Computed values

r2SCAN+rVV10 run on NbPd3 (001) (I4/mmm) on AuZn (100) (Pm-3m), fit 3 finished: work of separation per unit area = 3.50 J/m^2, shortest distance across the interface = 2.56 angstrom, work function difference (film minus the substrate) = 0.353 eV
r2SCAN meta-GGA run on wurtzite-stannite Cu2ZnGeS4 (space group Pmn21) finished: optical dielectric constant = 7.71, ε_ionic = 2.09, RI = 2.78, optical anisotropy Δn = 0.150, sub-gap reflectivity R = 0.221, αel = 24.5 Å³ per formula unit [experiment: Cu2ZnGeS4 (I-4): refractive index = 2.65 (at 886 nm, variable-angle spectroscopic ellipsometry); Cu2ZnGeS4 (phase not stated): electronic permittivity = 6.3 (Sellmeier extrapolation to infinite wavelength, spectroscopic ellipsometry)]
HSE12 run on Zn2CuHf (space group #216) finished: bulk modulus K = 117 GPa
r2SCAN+U run on CeBaLiBr6 (space group #163) finished: E_hull = 45 meV/atom, crystal density = 3.91 g/cm3
HSE06 hybrid DFT run on Ga4Sr3O9 (space group #2), Mg incorporated on the Ga sublattice (Mg_Ga), Wyckoff site 2i, x = 0.39, y = 0.17, z = 0.8 (remark: further charges may be stable) finished: full width at half maximum of the emission band at 300 K for electron capture at charge 0 = 0.70 eV
DFT-LDA run on Cr2B (space group #140), (101) surface, film thickness 11.4 Å finished: work function φ = 4.61 eV [experiment: Cr2B (phase not stated): work function = 2.58 eV (298 K)]
r2SCAN+rVV10 run on SiTe2 (space group #14) finished: calculated smallest direct band-gap energy Eg,dir = 1.25 eV, calculated electronic band gap Eg with SOC included = 0.87 eV
GGA-PBEsol run on GaTi2C (space group #160), uniaxially strained by +1% along [1-100] finished: V/N = 13.4 A^3/atom
HSE06 hybrid DFT run on AlK6P3 (space group #11) finished: calculated smallest direct band-gap energy Eg,dir = 1.41 eV, calculated electronic band gap Eg with SOC included = 1.31 eV
r2SCAN meta-GGA run on Ag3Pd4Mg2 (space group #12) finished: modulus of rigidity (G) = 40.1 GPa, modulus of elasticity = 108 GPa, Poisson coefficient = 0.35, crystal density = 9.19 g/cm3, bulk modulus of elasticity = 121 GPa, universal anisotropy = 1.3
PBEsol+DMFT run on Rh12Mn2CrTi (space group #139) finished: calculated VBM–CBM gap = 0.00 eV
r2SCAN+rVV10 run on face-centered cubic Au, (111)-plane biaxial strain: +3% finished: V/N = 17.7 A^3/atom [experiment: unstrained Au (Fm-3m): volume = 16.88 Å³/atom (293 K, diffraction)]
r2SCAN+rVV10 run on Ti2Zr (space group #191), (11-20) surface finished: work function φ = 4.39 eV
r2SCAN+U run on SrMnSe2O8 (space group #148) finished: spin splitting between the valence band edges = 1.54 eV, energy separation between the spin-up and spin-down conduction band minima = 0.23 eV
r2SCAN meta-GGA run on Hf4N3 (space group #160) finished: calculated VBM–CBM gap = 0.00 eV
r2SCAN+rVV10 run on Bi3Sn2Au4 (space group #12) finished: formation enthalpy = -0.02 eV atom⁻¹